First-principles data

crystal  space group  case  method  remark  result  lab value
orthorhombic Pd5CuAu6  Immm  -  r2SCAN  -  unscreened plasma energy of free electrons 5.79 eV; least unscreened plasma energy over polarisations 5.48 eV; lowest plasmon 22.76 eV; plasmonic quality −ε1/ε2 at 633 nm 0.44; sunlight absorbed by an opaque piece 35 %; daylight through a 10 nm film 30 %  -
D024 ZrPd3  P6_3/mmc  -  LAK  -  lattice constant a 5.759 Å; lattice constant c 9.470 Å  a = 5.61 Å (hP16)
trigonal CsYHgF6  P312  -1% uniaxial strain along [0001]  PBEsol  -  theoretical smallest direct gap 3.441 eV  -
orthorhombic La2ZnO4  Pnma  at 600 K  r2SCAN  -  frequency below which heat is carried (50%) 40 cm-1; frequency below which heat is carried (90%) 129 cm-1  -
I-42d MgSiAs2(001) on P-4m2 InGaAs2(001) [zincblende (100)], fit 2  -  -  r²SCAN+rVV10  -  shortest distance across 2.37 Å  -
Rb3Ag2PdBr9  P-3m1  -  r²SCAN+rVV10  -  electrons per atom (filled shells, Rb 4p) 6.0; band centre from the Fermi level (filled shells, Rb 4p) -10.03 eV; electrons per atom (filled shells, Ag 4d) 9.7; band centre from the Fermi level (filled shells, Ag 4d) -3.58 eV; electrons per atom (filled shells, Pd 4d) 8.7; band centre from the Fermi level (filled shells, Pd 4d) -3.10 eV  -
monoclinic Ag2NiMnO4  P2/m  -  HSE06  -  electronic permittivity 7.03; refractive index 2.65; birefringence 0.206; reflectance below the gap 0.204; electronic polarisability 15.0 Å³ per formula unit  -
trigonal Mg3Nb6O11  P-3m1  V(Mg) center, site 1a at 0 0 0, in the growth that favours it most  r²SCAN with HSE06 band edges  further charges may be stable  formation energy with Fermi level at valence band top (charge -2) 2.64 eV  -
YBO3  R-3c  -  an estimate of Ce³⁺'s light (PBEsol ΔSCF and a learned potential's force constants)  -  estimated Stokes shift of Ce³⁺ 0.15 eV; estimated width of each of Ce³⁺'s two emission bands at 300 K 167 meV  -
CaTa4O11(10-12)/ScAlN2(010) [wurtzite (10-10)]  -  -  r²SCAN+rVV10 with HSE06 band edges  -  valence offset (film less substrate) -1.46 eV; conduction offset (film less substrate) -0.72 eV  -
hexagonal Pr5Bi3  P6_3/mcm  -  r²SCAN+rVV10  metallic, and in good metals electrons carry most of the heat  bulk over shear modulus 1.89; longitudinal sound speed 3.45 km/s; transverse sound speed 1.92 km/s; mean sound speed 2.14 km/s; Debye temperature 200 K; minimum lattice thermal conductivity 0.40 W/(m K)  -
Sr2Rh3PdGa4  P-4m2  -  r2SCAN  metallic, and in good metals electrons carry most of the heat  bulk over shear modulus 3.17; longitudinal sound speed 4.40 km/s; transverse sound speed 2.07 km/s; mean sound speed 2.33 km/s; Debye temperature 260 K; minimum lattice thermal conductivity 0.67 W/(m K)  -
orthorhombic KLi2As  Pmmn  conduction electrons  r²SCAN + spin-orbit coupling  -  Seebeck coefficient at 600 K (doping 1e+18 per cm³) -424 μV/K; Seebeck coefficient at 600 K (doping 1e+19 per cm³) -233 μV/K; Seebeck coefficient at 600 K (doping 1e+20 per cm³) -85 μV/K  -
cubic La12Ni6Zn  Im-3  -  r2SCAN  -  mean Bader charge (La) 0.85 e; mean Bader charge (Ni) -1.35 e; mean Bader charge (Zn) -1.59 e  -
triclinic Ag3Zn2In2  P-1  -  r2SCAN  -  states at the Fermi level per eV per atom of its element (Ag 4d) 0.038; states at the Fermi level per eV per atom of its element (Zn 3d) 0.007; states at the Fermi level per eV per atom of its element (In 5s) 0.079; states at the Fermi level per eV per atom of its element (In 5p) 0.40  -
YNi4Al  F-43m  -  r2SCAN  -  mean Bader basin volume (Y) 13.3 Å³; mean Bader basin volume (Ni) 13.8 Å³; mean Bader basin volume (Al) 12.2 Å³  -
amorphous Ge31Sb31Se38  -  -  r²SCAN with HSE06's shift  a learned potential made the glass  refractive index at 1550 nm 4.380  -
Hg2CdTe2Se  Cmc21  interstitial Al  the study of a defect (r²SCAN+rVV10, against HSE06's band edges)  -  defect's formation energy in mid-gap, under the growth that favours it 1.36 eV; interstitial's formation energy in mid-gap, from its element -0.14 eV  -
monoclinic Sb2OSe2  C2/m  -  HSE06  -  theoretical least direct gap 1.54 eV  -
orthorhombic Zr4Ni3Pd  Pmm2  -  r2SCAN  -  energy of formation -0.49 eV per atom  -
orthorhombic CrFCl2  Immm  +1% biaxial strain in the (001) plane  r²SCAN+rVV10  -  net moment 0.75 μB per atom  -
rhombohedral Cu3TaTe3Se  R3m  (11-20) surface plane, top layer Te, then a half layer of Cu and CuTaTeSe  r²SCAN+rVV10  -  outer atoms move out from slab middle (Te) 0.02 Å  -
rhombohedral K3Ag3As2  R-3m  K(i) center  HSE06  -  transition level above valence band (+1/0) 1.61 eV; transition level below conduction band (+1/0) 0.03 eV  -
Na3AlF6  I4/mmm  -  r2SCAN  -  volume 14.1 Å³ per atom  Na3AlF6 (P21/c): volume = 11.74 Å³/atom (diffraction)